DFT results

Compound, Symmetry, Functional, Result, experiment
Cu, R-3m, DFT-r2SCAN, plasma frequency 8.77 eV; rms Fermi velocity 10.8 ×10⁵ m/s; resistivity times mean free path 6.97 ×10⁻¹⁶ Ω m²; lowest plasma frequency 8.57 eV; highest plasma frequency 8.86 eV; resistivity times mean free path along best axis 6.64 ×10⁻¹⁶ Ω m², Cu (Fm-3m): plasma energy 8.7 eV (Drude fit with constant interband permittivity)
orthorhombic CaPdSi2, "Immm, orthorhombic", DFT-r2SCAN, plasma frequency 3.49 eV; rms Fermi velocity 5.26 ×10⁵ m/s; resistivity times mean free path 23.3 ×10⁻¹⁶ Ω m²; lowest plasma frequency 2.10 eV; highest plasma frequency 4.93 eV; resistivity times mean free path along best axis 12.5 ×10⁻¹⁶ Ω m², -
hexagonal V4WS8, "P6_3/mmc, hexagonal", DFT-r2SCAN, plasma frequency 0.45 eV; rms Fermi velocity 1.44 ×10⁵ m/s; resistivity times mean free path 422 ×10⁻¹⁶ Ω m²; lowest plasma frequency 0.42 eV; highest plasma frequency 0.46 eV; resistivity times mean free path along best axis 410 ×10⁻¹⁶ Ω m², -
AgTi2Te4, P-1, r2SCAN+rVV10, plasma frequency 1.07 eV; rms Fermi velocity 2.61 ×10⁵ m/s; resistivity times mean free path 121 ×10⁻¹⁶ Ω m²; lowest plasma frequency 0.81 eV; highest plasma frequency 1.29 eV; resistivity times mean free path along best axis 93.8 ×10⁻¹⁶ Ω m², -
hexagonal BaSrGa2Ge2, "P6_3/mmc, hexagonal", DFT-r2SCAN, plasma frequency 2.87 eV; rms Fermi velocity 4.08 ×10⁵ m/s; resistivity times mean free path 25.2 ×10⁻¹⁶ Ω m²; lowest plasma frequency 2.81 eV; highest plasma frequency 2.99 eV; resistivity times mean free path along best axis 25.0 ×10⁻¹⁶ Ω m², -
tetragonal Ga2Al2Sn, "P4/mbm, tetragonal", DFT-r2SCAN, plasma frequency 8.49 eV; rms Fermi velocity 12.0 ×10⁵ m/s; resistivity times mean free path 8.72 ×10⁻¹⁶ Ω m²; lowest plasma frequency 7.77 eV; highest plasma frequency 9.79 eV; resistivity times mean free path along best axis 7.11 ×10⁻¹⁶ Ω m², -
orthorhombic ZrCo2Ni, "Cmcm, orthorhombic", DFT-r2SCAN, plasma frequency 2.75 eV; rms Fermi velocity 2.34 ×10⁵ m/s; resistivity times mean free path 17.5 ×10⁻¹⁶ Ω m²; lowest plasma frequency 1.95 eV; highest plasma frequency 3.41 eV; resistivity times mean free path along best axis 11.9 ×10⁻¹⁶ Ω m², -
tetragonal LaMg4Sn2, "P4_2/mnm, tetragonal", DFT-r2SCAN, plasma frequency 3.91 eV; rms Fermi velocity 7.03 ×10⁵ m/s; resistivity times mean free path 24.4 ×10⁻¹⁶ Ω m²; lowest plasma frequency 3.63 eV; highest plasma frequency 4.42 eV; resistivity times mean free path along best axis 19.4 ×10⁻¹⁶ Ω m², -
orthorhombic LaCoSi3, "Cmmm, orthorhombic", DFT-r2SCAN, plasma frequency 2.76 eV; rms Fermi velocity 3.43 ×10⁵ m/s; resistivity times mean free path 24.0 ×10⁻¹⁶ Ω m²; lowest plasma frequency 2.06 eV; highest plasma frequency 3.20 eV; resistivity times mean free path along best axis 19.2 ×10⁻¹⁶ Ω m², -
monoclinic Ca3Pd4Bi2, "C2/m, monoclinic", DFT-r2SCAN, plasma frequency 2.94 eV; rms Fermi velocity 5.60 ×10⁵ m/s; resistivity times mean free path 34.9 ×10⁻¹⁶ Ω m²; lowest plasma frequency 0.78 eV; highest plasma frequency 4.39 eV; resistivity times mean free path along best axis 17.0 ×10⁻¹⁶ Ω m², -
orthorhombic SrAu5Si2, "Immm, orthorhombic", DFT-r2SCAN, plasma frequency 4.83 eV; rms Fermi velocity 7.72 ×10⁵ m/s; resistivity times mean free path 17.1 ×10⁻¹⁶ Ω m²; lowest plasma frequency 4.61 eV; highest plasma frequency 4.97 eV; resistivity times mean free path along best axis 16.1 ×10⁻¹⁶ Ω m², -
monoclinic NiCu, "Cm, monoclinic", DFT-r2SCAN, plasma frequency 3.87 eV; rms Fermi velocity 2.80 ×10⁵ m/s; resistivity times mean free path 10.5 ×10⁻¹⁶ Ω m²; lowest plasma frequency 2.97 eV; highest plasma frequency 4.82 eV; resistivity times mean free path along best axis 6.93 ×10⁻¹⁶ Ω m², -
orthorhombic ScFe3B4, "Cmcm, orthorhombic", DFT-r2SCAN, plasma frequency 2.19 eV; rms Fermi velocity 2.35 ×10⁵ m/s; resistivity times mean free path 25.9 ×10⁻¹⁶ Ω m²; lowest plasma frequency 1.40 eV; highest plasma frequency 2.85 eV; resistivity times mean free path along best axis 18.1 ×10⁻¹⁶ Ω m², -
orthorhombic MgNi5As2, "Immm, orthorhombic", DFT-r2SCAN, plasma frequency 2.93 eV; rms Fermi velocity 2.82 ×10⁵ m/s; resistivity times mean free path 18.5 ×10⁻¹⁶ Ω m²; lowest plasma frequency 2.60 eV; highest plasma frequency 3.10 eV; resistivity times mean free path along best axis 15.9 ×10⁻¹⁶ Ω m², -
orthorhombic Pd5PtAl6, "Immm, orthorhombic", DFT-r2SCAN, plasma frequency 7.19 eV; rms Fermi velocity 9.83 ×10⁵ m/s; resistivity times mean free path 9.71 ×10⁻¹⁶ Ω m²; lowest plasma frequency 6.92 eV; highest plasma frequency 7.48 eV; resistivity times mean free path along best axis 9.07 ×10⁻¹⁶ Ω m², -
Sc5IrGa2, I4/mcm, DFT-r2SCAN, plasma frequency 1.85 eV; rms Fermi velocity 2.09 ×10⁵ m/s; resistivity times mean free path 32.2 ×10⁻¹⁶ Ω m²; lowest plasma frequency 1.62 eV; highest plasma frequency 1.96 eV; resistivity times mean free path along best axis 28.6 ×10⁻¹⁶ Ω m², -
cubic Hf2CoNi, "Fm-3m, cubic", DFT-r2SCAN, plasma frequency 4.21 eV; rms Fermi velocity 3.88 ×10⁵ m/s; resistivity times mean free path 11.4 ×10⁻¹⁶ Ω m²; spin polarisation of current 9 %, -
tetragonal Ti2NiPdCu2In2, "P-4m2, tetragonal", DFT-r2SCAN, plasma frequency 3.11 eV; rms Fermi velocity 3.50 ×10⁵ m/s; resistivity times mean free path 18.6 ×10⁻¹⁶ Ω m²; lowest plasma frequency 3.03 eV; highest plasma frequency 3.14 eV; resistivity times mean free path along best axis 18.1 ×10⁻¹⁶ Ω m², -
ω-Nb, P6/mmm, DFT-r2SCAN, plasma frequency 6.45 eV; rms Fermi velocity 5.68 ×10⁵ m/s; resistivity times mean free path 7.20 ×10⁻¹⁶ Ω m²; lowest plasma frequency 5.44 eV; highest plasma frequency 8.09 eV; resistivity times mean free path along best axis 5.09 ×10⁻¹⁶ Ω m², "Nb (Im-3m): plasma energy 7.91 eV (from infrared Drude fit, optical), product of resistivity and mean free path 3.7 10⁻¹⁶ Ω m² (the empirical constant of Goodman and Kuhn)"
hexagonal Sr2Pd3Zn6, "P-62m, hexagonal", DFT-r2SCAN, plasma frequency 5.20 eV; rms Fermi velocity 7.30 ×10⁵ m/s; resistivity times mean free path 14.1 ×10⁻¹⁶ Ω m²; lowest plasma frequency 5.12 eV; highest plasma frequency 5.35 eV; resistivity times mean free path along best axis 12.5 ×10⁻¹⁶ Ω m², -
orthorhombic Hf3Pd2Si3, "Cmcm, orthorhombic", DFT-r2SCAN, plasma frequency 3.27 eV; rms Fermi velocity 4.43 ×10⁵ m/s; resistivity times mean free path 21.7 ×10⁻¹⁶ Ω m²; lowest plasma frequency 2.65 eV; highest plasma frequency 3.96 eV; resistivity times mean free path along best axis 15.7 ×10⁻¹⁶ Ω m², -
hexagonal BaPd2In9, "P6/mmm, hexagonal", DFT-r2SCAN, plasma frequency 4.00 eV; rms Fermi velocity 6.47 ×10⁵ m/s; resistivity times mean free path 21.3 ×10⁻¹⁶ Ω m²; lowest plasma frequency 3.93 eV; highest plasma frequency 4.12 eV; resistivity times mean free path along best axis 18.9 ×10⁻¹⁶ Ω m², -
Mg3Pd2Sn, Cmmm, DFT-r2SCAN, plasma frequency 5.10 eV; rms Fermi velocity 8.58 ×10⁵ m/s; resistivity times mean free path 17.1 ×10⁻¹⁶ Ω m²; lowest plasma frequency 3.67 eV; highest plasma frequency 5.80 eV; resistivity times mean free path along best axis 13.4 ×10⁻¹⁶ Ω m², -
RhSn, P6/mmm, DFT-r2SCAN, plasma frequency 5.44 eV; rms Fermi velocity 8.96 ×10⁵ m/s; resistivity times mean free path 15.4 ×10⁻¹⁶ Ω m²; lowest plasma frequency 2.62 eV; highest plasma frequency 8.67 eV; resistivity times mean free path along best axis 6.27 ×10⁻¹⁶ Ω m², -
orthorhombic Eu3In2P4, "Pnnm, orthorhombic", r2SCAN+rVV10, plasma frequency 0.75 eV; rms Fermi velocity 2.05 ×10⁵ m/s; resistivity times mean free path 193 ×10⁻¹⁶ Ω m²; lowest plasma frequency 0.42 eV; highest plasma frequency 1.11 eV; resistivity times mean free path along best axis 100 ×10⁻¹⁶ Ω m², -
tetragonal YTa2Fe2, "I4/mmm, tetragonal", DFT-r2SCAN, plasma frequency 3.55 eV; rms Fermi velocity 4.40 ×10⁵ m/s; resistivity times mean free path 17.9 ×10⁻¹⁶ Ω m²; lowest plasma frequency 3.00 eV; highest plasma frequency 3.79 eV; resistivity times mean free path along best axis 16.3 ×10⁻¹⁶ Ω m², -
monoclinic CuMnTe4, "P2_1/c, monoclinic", r2SCAN+rVV10, plasma frequency 2.48 eV; rms Fermi velocity 4.25 ×10⁵ m/s; resistivity times mean free path 36.1 ×10⁻¹⁶ Ω m²; lowest plasma frequency 2.29 eV; highest plasma frequency 2.58 eV; resistivity times mean free path along best axis 33.8 ×10⁻¹⁶ Ω m², -
monoclinic PtIrS4, "C2/m, monoclinic", r2SCAN+rVV10, plasma frequency 3.39 eV; rms Fermi velocity 4.71 ×10⁵ m/s; resistivity times mean free path 21.2 ×10⁻¹⁶ Ω m²; lowest plasma frequency 2.56 eV; highest plasma frequency 3.80 eV; resistivity times mean free path along best axis 16.8 ×10⁻¹⁶ Ω m², -
Mn2Ni3Ga, P-3m1, DFT-r2SCAN, plasma frequency 5.87 eV; rms Fermi velocity 4.57 ×10⁵ m/s; resistivity times mean free path 9.29 ×10⁻¹⁶ Ω m²; lowest plasma frequency 4.96 eV; highest plasma frequency 6.27 eV; resistivity times mean free path along best axis 8.57 ×10⁻¹⁶ Ω m², -
tetragonal CeAl4, "I4/mmm, tetragonal", DFT-r2SCAN, plasma frequency 4.44 eV; rms Fermi velocity 4.60 ×10⁵ m/s; resistivity times mean free path 13.2 ×10⁻¹⁶ Ω m²; lowest plasma frequency 4.38 eV; highest plasma frequency 4.57 eV; resistivity times mean free path along best axis 12.1 ×10⁻¹⁶ Ω m², -
tetragonal Bi2ZnFeO6, "P4mm, tetragonal", r2SCAN+U, plasma frequency 0.45 eV; rms Fermi velocity 1.27 ×10⁵ m/s; resistivity times mean free path 339 ×10⁻¹⁶ Ω m²; lowest plasma frequency 0.04 eV; highest plasma frequency 0.55 eV; resistivity times mean free path along best axis 227 ×10⁻¹⁶ Ω m², -
tetragonal VWPt4, "P4/mmm, tetragonal", DFT-r2SCAN, plasma frequency 5.07 eV; rms Fermi velocity 4.97 ×10⁵ m/s; resistivity times mean free path 11.7 ×10⁻¹⁶ Ω m²; lowest plasma frequency 2.78 eV; highest plasma frequency 5.89 eV; resistivity times mean free path along best axis 8.96 ×10⁻¹⁶ Ω m², -